{"compound": "Sc4BAs2", "space_group": "#139", "method": "PBEsol", "density of states within about 0.2 eV of the Fermi level [states/eV per atom]": 0.625}
{"compound": "rhombohedral double perovskite BiBa2SbO6", "system": "Dy substitutional on Bi, at the chemical potential limit most favorable to the defect", "method": "r2SCAN with HSE06 band edges", "formation energy with Fermi level in mid gap [eV]": 0.21}
{"compound": "AuSnGeTe3", "space_group": "P21/m", "system": "119Sn Mössbauer spectrum", "method": "r2SCAN+rVV10", "isomer shift against CaSnO3 or SnO2 (Sn) [mm/s]": 3.16, "quadrupole splitting (Sn) [mm/s]": 0.49, "field gradient Vzz (Sn) [×10²¹ V/m²]": -5.83, "field gradient's asymmetry (Sn)": 0.24}
{"compound": "Ir3Fe", "space_group": "#194", "system": "pH: 7", "method": "a Pourbaix diagram (r2SCAN, with tabulated energies of ions and oxides)", "driving force to decompose in water at pH 7 and 1.23 V [eV per atom]": 2.39, "share of its atoms other than O and H that dissolve or leave as gas at pH 7 and 1.23 V [%]": 0.00, "volume of the solids with oxygen that it turns into at pH 7 and 1.23 V, over its own": 2.2}
{"compound": "In2Ni2CoSc5", "space_group": "#127", "method": "r2SCAN", "states at the Fermi level per eV per atom of its element (Sc 3d)": 0.69, "states at the Fermi level per eV per atom of its element (Co 3d)": 0.42, "states at the Fermi level per eV per atom of its element (Ni 3d)": 0.18, "states at the Fermi level per eV per atom of its element (In 5s)": 0.038, "states at the Fermi level per eV per atom of its element (In 5p)": 0.32}
{"compound": "SnPtRh6", "space_group": "#12", "method": "r2SCAN", "resistivity times mean free path along worst axis [×10⁻¹⁶ Ω m²]": 10.8, "spin polarisation of current [%]": 7}
{"compound": "inverse spinel Fe3O4", "method": "BEEF-vdW", "isotropic shear modulus [GPa]": 52.3, "isotropic Young's modulus [GPa]": 142, "isotropic Poisson's ratio": 0.354, "elastic constant C11 [GPa]": 222, "elastic constant C12 [GPa]": 132, "elastic constant C13 [GPa]": 132, "measured": "shear modulus 60.3 GPa (magnetite, inverse spinel, single crystal, VRH average from single-crystal constants, GHz ultrasonic interferometry), Young's modulus 219 GPa (magnetite), Poisson's ratio 0.26 (magnetite, isotropic mean value for mineral), C11 273 GPa (magnetite, single crystal, 298 K), C12 108 GPa (magnetite, spinel, single crystal, 298 K)"}
{"compound": "Ag2GeTe2S", "space_group": "#36", "method": "r2SCAN+rVV10", "energy above hull [meV/atom]": 59, "cohesive energy [eV/atom]": 3.17, "density [g/cm³]": 5.82, "formation energy with spin-orbit coupling [eV/atom]": -0.090}
{"compound": "TaVMo2B4", "space_group": "Amm2", "method": "r2SCAN", "energy of formation [eV/atom]": -0.71}
{"compound": "RhAuO2", "space_group": "#194", "method": "r2SCAN", "energy above hull [meV/atom]": 58, "cohesive energy [eV/atom]": 4.30, "density [g/cm³]": 10.85, "formation energy with spin-orbit coupling [eV/atom]": -0.658}
{"compound": "shandite-type Tl2Ni3S2", "method": "r2SCAN", "quadrupole coupling size (S) [MHz]": 4.41, "highest NQR line (S) [MHz]": 2.21}
{"compound": "ZrBa2Se2S2", "space_group": "#139", "method": "r2SCAN+rVV10", "mean phonon frequency (Ba) [cm-1]": 74, "mean phonon frequency (Zr) [cm-1]": 167, "mean phonon frequency (Se) [cm-1]": 109, "mean phonon frequency (S) [cm-1]": 224}